Calculations on ordered chalcopyrite zinc tin diphosphide ([110] axis strained uniaxially by -3%) with DFT (PBEsol) (remark: without LO-TO splitting) yield a highest Γ-point phonon frequency of 357 cm-1.

With HSE06 hybrid DFT, we obtain for Li<sub>2</sub>O (dilithium oxide) (Fm-3m) ([001] axis strained uniaxially by +3%) (remark: without LO-TO splitting) a highest Γ-point phonon frequency of 543 cm-1. In the lab, unstrained Li2O (antifluorite, Fm-3m) shows a highest zone-centre phonon of 520 cm⁻¹ (powder, Raman spectroscopy).

With DFT (PBEsol), we obtain for Hf<sub>2</sub>ZrC<sub>2</sub> (R-3m) (remark: without LO-TO splitting) a highest Γ-point phonon frequency of 582 cm-1.

Calculations on H (hydrogen) (P6<sub>3</sub>/mmc) (pressurized to 1 GPa) with r2SCAN+D3(BJ) (remark: without LO-TO splitting) yield a highest Γ-point phonon frequency of 4447 cm-1.

With DFT-LDA, we obtain for InGaPSb (P3m1) (strained +6.75% in shear between [0001] and [1-100]) (remark: without LO-TO splitting) a highest Γ-point phonon frequency of 339 cm-1.

Calculations on Ti5Co7 (P-3m1) with EAM (force field) (remark: without LO-TO splitting) yield a highest Γ-point phonon frequency of 402 cm-1.

Calculations on Pr3Si2O8Cl (C2/c) with r2SCAN meta-GGA (remark: without LO-TO splitting) yield a highest Γ-point phonon frequency of 1026 cm-1.

With r2SCAN+rVV10, we obtain for Ag<sub>2</sub>TeSe<sub>2</sub>S (Cmc2<sub>1</sub>) (remark: has imaginary modes; without LO-TO splitting) a highest Γ-point phonon frequency of 319 cm-1.

With r2SCAN+rVV10, we obtain for AuSbS<sub>2</sub> (C2/c) (remark: without LO-TO splitting) a highest Γ-point phonon frequency of 349 cm-1.

Calculations on Al3BNP3 (Cm) (at 4 GPa) with r2SCAN meta-GGA (remark: without LO-TO splitting) yield a highest Γ-point phonon frequency of 713 cm-1.

Calculations on MgAg<sub>2</sub>Al<sub>2</sub> (C2/m) with r2SCAN meta-GGA (remark: without LO-TO splitting) yield a highest Γ-point phonon frequency of 342 cm-1.

With r2SCAN+U, we obtain for MgFeF<sub>4</sub> (Cmmm) (remark: without LO-TO splitting) a highest Γ-point phonon frequency of 512 cm-1.